{"compound": "RbIO3", "space_group": "R3m", "measured": "optical gap = 4.0 eV (at an unstated temperature)", "method": "DD-r2SCANH with spin-orbit coupling", "calculated band gap [eV]": 5.0}
{"compound": "TiPtSi", "space_group": "F-43m", "method": "PBEsol0", "calculated band gap [eV]": 2.5}
{"compound": "Ag5 Mg2", "space_group": "C2/m", "system": "(001)-oriented surface, 19.8 Å thick film", "method": "DFT-PBE", "calculated band gap [eV]": 0.0}
{"compound": "B2 MgLa", "space_group": "Pm-3m", "system": "-2% uniaxial strain along [001]", "measured": "unstrained MgLa (Pm-3m): band gap = 0 eV (a metal, no gap)", "method": "AM05+SOC", "calculated band gap [eV]": 0.0}
{"compound": "wurtzite BeO", "system": "ε_biax = -1.5% in the (0001) plane, all other strains zero", "measured": "unstrained BeO (P63mc): band gap = 10.6 eV", "method": "DFT-PBE", "calculated band gap [eV]": 7.7}
{"compound": "Rb(HF)F·H2O", "space_group": "Pc", "method": "DD-r2SCANH with spin-orbit coupling", "calculated band gap [eV]": 11.3}
{"compound": "TiMoN2", "space_group": "Imm2", "system": "-0.8% biaxial strain in the (001) plane", "method": "WC", "calculated band gap [eV]": 0.0}
{"compound": "loellingite FeAs₂", "measured": "band gap = 0.2 eV (marcasite)", "method": "DFT-PBE", "calculated band gap [eV]": 0.3}